With r2SCAN+rVV10, we obtain for Ti4CN2 in Cmcm a compression modulus of 254 GPa.

Calculations on Zn3FeB6O13 in Cm with r2SCAN+U yield a compression modulus of 199 GPa.

With HSE12s, we obtain for the Ti-Ga-Sn compound Ti4GaSn in P-6m2 a compression modulus of 134 GPa.

With MACE-MPA-0 (machine-learned potential), we obtain for the zirconium molybdenum germanide ZrMo5Ge2 in P-4m2 a compression modulus of 236 GPa.

With DFT (r2SCAN), we obtain for the strontium magnesium molybdenum oxide SrMgMo4O14 in P-1 a compression modulus of 26 GPa.

With DFT (r2SCAN), we obtain for the Li-Tm-Sn compound LiTmSn in P63mc a compression modulus of 60 GPa.

Calculations on half-Heusler TiNiSn in F-43m with PET-OMAD, Reuss's bound at 300 K, on a structure that the potential relaxed and DFT didn't yield a compression modulus of 123 GPa. In experiments on it, the bulk modulus is 124.9 GPa.

Calculations on Nb4InC3 in P63/mmc with DFT (r2SCAN) yield a compression modulus of 218 GPa.